Q: What does PBEsol+DMFT give for the Ir-Co compound IrCo4 (space group I4/m, no. 87)?
A: The Sommerfeld constant is 54.65 mJ/(mol K²).

Task: estimate the PBEsol+DMFT result for the Rh-Sn compound RhSn2 (space group I4/mcm, no. 140) (+1% (110) biaxial strain).
Answer: Sommerfeld constant 3.024 mJ/(mol K²)

Q: What does PBEsol+DMFT give for Ti2W2C3 (space group C2/m)?
A: The Sommerfeld constant is 5.565 mJ/(mol K²).

Q: What does PBEsol+DMFT give for Hf2TaRu (space group P4/mmm)?
A: The Sommerfeld constant is 8.900 mJ/(mol K²).

Task: estimate the PBEsol+DMFT result for the yttrium cobalt nickel silicide Y2CoNi3Si4 (space group P-4m2, no. 115) (+1% (100) biaxial strain).
Answer: Sommerfeld constant 21.90 mJ/(mol K²)

Task: estimate the PBEsol+DMFT result for the Ti-Ir compound TiIr (space group Pm-3m, no. 221).
Answer: Sommerfeld constant 9.406 mJ/(mol K²)

Task: estimate the PBEsol+DMFT result for the Nb-Fe compound Nb3Fe (space group P4/mmm, no. 123).
Answer: Sommerfeld constant 10.948 mJ/(mol K²)

Task: estimate the PBEsol+DMFT result for the (110) face of Cr-Ir compound Cr5Ir (space group P4/mmm, no. 123) (6.0 Å thick film).
Answer: Sommerfeld constant 26.106 mJ/(mol K²)

Task: estimate the PBEsol+DMFT result for the Ni-Au compound NiAu2 (space group I4/mmm, no. 139).
Answer: Sommerfeld constant 7.869 mJ/(mol K²)

Task: estimate the PBEsol+DMFT result for La2Ni4AgSb3 (space group P-4m2).
Answer: Sommerfeld constant 11.99 mJ/(mol K²)

Q: What does PBEsol+DMFT give for the V-Pd-Au compound VPd6Au2 (space group C2/m, no. 12) (+1.5% shear, axes [001] and [010])?
A: The Sommerfeld constant is 44.325 mJ/(mol K²).

Task: estimate the PBEsol+DMFT result for AgCuO2 (space group P21/c) (+5.4% shear strain between [100] and [010]).
Answer: Sommerfeld constant 3.840 mJ/(mol K²)

Task: estimate the PBEsol+DMFT result for CdI2-type titanium ditelluride (TiTe2) (-0.5% uniaxial strain parallel to [11-20]).
Answer: Sommerfeld constant 3.819 mJ/(mol K²)

Task: estimate the PBEsol+DMFT result for the Ti-W-Pt-Al compound TiWPtAl3 (space group Amm2, no. 38) (-2% uniaxial strain parallel to [010]).
Answer: Sommerfeld constant 3.606 mJ/(mol K²)

Q: What does PBEsol+DMFT give for VO (vanadium monoxide) (space group R-3m, no. 166) (starting from the C2/m structure)?
A: The Sommerfeld constant is 6.362 mJ/(mol K²).

Task: estimate the PBEsol+DMFT result for the Mn-Al compound Mn3Al5 (space group P4/mmm, no. 123).
Answer: Sommerfeld constant 78.096 mJ/(mol K²)

Task: estimate the PBEsol+DMFT result for C49 TiSi2 (space group Cmcm) (+2% biaxial strain in the (100) plane).
Answer: Sommerfeld constant 1.920 mJ/(mol K²)
Experimentally, TiSi2 (Fddd) has a Sommerfeld coefficient of 3.36 mJ/(mol K²) (from 1.6 to 22 K, from the heat capacity, on a single crystal).

Task: estimate the PBEsol+DMFT result for the Mo-Rh-Pt compound Mo3RhPt2 (space group P3m1, no. 156).
Answer: Sommerfeld constant 16.422 mJ/(mol K²)

Q: What does PBEsol+DMFT give for the tantalum molybdenum nitride TaMoN2 (space group P2, no. 3)?
A: The Sommerfeld constant is 4.148 mJ/(mol K²).

Q: What does PBEsol+DMFT give for the yttrium titanium boride YTi3B8 (space group P6/mmm, no. 191)?
A: The Sommerfeld constant is 5.29 mJ/(mol K²).

Task: estimate the PBEsol+DMFT result for a (001) film of RuIr3Co (about 10 Å thick (on the ordered crystal's own axes), with Rh for the outermost Ir).
Answer: Sommerfeld constant 27.305 mJ/(mol K²)

Task: estimate the PBEsol+DMFT result for the Ta-Cr compound TaCr2 (space group I41/amd, no. 141).
Answer: Sommerfeld constant 8.760 mJ/(mol K²)

Task: estimate the PBEsol+DMFT result for TiS (titanium monosulfide) (space group P63/mmc, no. 194).
Answer: Sommerfeld constant 4.768 mJ/(mol K²)

Task: estimate the PBEsol+DMFT result for TiVCo4 (space group F-43m).
Answer: Sommerfeld constant 50.022 mJ/(mol K²)